We ran DFT-HSE06 on interstitial Si (Siᵢ) diffusion in zinc(II) selenide (ZnSe) (charge state +2) and found that its E_m (3D) is 0.71 eV.
When Fe₃Co (C2/m) is calculated with r²SCAN + SOC, the Co orbital moment for magnetization along the b axis is 0.067 μ_B.
We ran r²SCAN+U+rVV10 on Lu₃CuO₆ (P1̄) and found that its bulk modulus is 171 GPa.
We ran r²SCAN + SOC on Li₃NdSb₂ (P3̄m1) (remark: The undoped crystal's own electrons and holes change the coefficient by 10 μV/K or more up to 10¹⁹ per cm³ at 300 K, up to 10²⁰ at 600 K and up to 10²⁰ at 900 K, and the second set's often at heavier doping and lower temperature too. Those values, of which some even have their sign reversed, hang on the overlap, and on giving electrons and holes the same relaxation time. r2SCAN can close a real gap. In the DFT code and without spin-orbit coupling, HSE06 gives these bands a gap of 0.07 eV) and found that its intrinsic a-axis thermopower at 300 K is -85 uV/K, its intrinsic a-axis thermopower at 600 K is -88 uV/K, its intrinsic a-axis thermopower at 900 K is -80 uV/K, its Seebeck coefficient S_c of the undoped material at 300 K is 16 uV/K, its Seebeck coefficient S_c of the undoped material at 600 K is 34 uV/K and its Seebeck coefficient S_c of the undoped material at 900 K is 49 uV/K.
When Ba₂MgGa₂As₄ (C2/m) is calculated with r²SCAN+rVV10, the elastic constant C46 is 8.3 GPa.
When CrN (I41md) is calculated with DFT-HSE06, the calculated electronic band gap is 0.00 eV.
When mobile electrons in BiAlTeO₆ (P312) is calculated with HSE06 + SOC, the S (900 K, doping 1e+18 cm⁻³) is -635 uV/K, the S (900 K, doping 1e+19 cm⁻³) is -438 uV/K, the S (900 K, doping 1e+20 cm⁻³) is -250 uV/K and the S (900 K, doping 1e+21 cm⁻³) is -101 uV/K.
When alpha-zinc diphosphide (P4₃2₁2) (+3% biaxial strain parallel to (001), zero out-of-plane strain) is calculated with DFT-r2SCAN, the lowest Γ-point phonon frequency excluding acoustic modes (imaginary reported as negative) is 58.05 cm-1, the average high-frequency dielectric constant is 8.977 and the orientationally averaged refractive index in the long-wavelength limit is 2.996. Measurements on unstrained ZnP2 (P41212) find a refractive index of 3.28 (single crystal, at 632.8 nm, in the basal plane, 293 K).
When Nb on Ti's site in ilmenite-type ZnTiO3 (R-3) is calculated with DFT-HSE06, the ZPL for capture of a valence-band hole (initial charge state 0) is 4.05 eV, the reorganisation energy λ for hole capture by a centre of charge 0 is 1.16 eV, the average vibrational quantum for hole capture by a center of charge 0 is 66 meV, the S (Huang–Rhys, lower bound) for h⁺ capture at q = 0 is 17.5, the classical barrier height E_b for nonradiative h⁺ capture at q = 0 is 1.81 eV and the peak photon energy emitted if hole capture by the 0 charge state is radiative is 2.89 eV.
We ran DFT-r2SCAN on Zn2SnO4 (P4122) (at 600 K) and found that its a-axis phonon thermal conductivity κ_ph is 4.6 W/m-K, its phonon thermal conductivity along b is 4.6 W/m-K and its c-axis phonon thermal conductivity k_ph is 4.9 W/m-K.
When AgMgSn₂Se₄ (P2/m) is calculated with DFT-r2SCAN, the shear elastic modulus is 28.5 GPa, the modulus of elasticity in tension is 74.1 GPa, the Poisson's ratio ν is 0.30, the mass density is 6.03 g/cm³, the B is 62.2 GPa and the A_U is 0.31.
When Bi₁₇W₃O₃₄ (P1) is calculated with r²SCAN+U shifted to the HSE06 gap, the refractive index in the long-wavelength limit is 2.44, the ion-clamped dielectric constant is 5.97, the refractive index at 589 nm is 2.62, the long-wavelength Δn is 0.071, the 589 nm birefringence is 0.095 and the threshold energy for direct absorption of 1 per micrometer is 2.73 eV.
When C10H8N2O8 (P21/c) is calculated with r²SCAN+rVV10, the zz component of the N electric-field-gradient tensor in its principal axis system is -9.77 ×10²¹ V/m², the EFG asymmetry parameter η at the N site is 0.86, the magnitude of C_Q(N) is 4.83 MHz and the position of the highest-frequency peak in the nitrogen NQR spectrum is 4.66 MHz.
When Pd5GeSb (P4/mmm) is calculated with DFT-r2SCAN (remark: metallic, and in good metals electrons carry most of the heat), the K/G is 3.28, the longitudinal wave speed c_L is 4.61 km/s, the shear-wave speed c_s is 2.15 km/s, the average elastic wave velocity v_m is 2.42 km/s, the θ_D is 284 K and the minimum lattice contribution to the thermal conductivity is 0.77 W/m-K.
When Pd₂CuIn (P4/mmm) is calculated with DFT-PBEsol, the in-plane ρλ product is 21.83 10⁻¹⁶ Ω m² and the ρλ figure of merit for c-axis transport is 12.33 10⁻¹⁶ Ω m².
When a substitutional Zn impurity at the In site in Sc₄InC₂S (P6̄m2) (1 of 4 replaced) is calculated with DFT-PBEsol, the density of states N(E) averaged over approximately E_F ± 0.4 eV is 0.400 states/eV per atom.